When Rh (Fm-3m) is calculated with PBEsol, the volume is 13.5 Å³ per atom. Measurements on it find a volume of 13.75 Å³/atom (diffraction).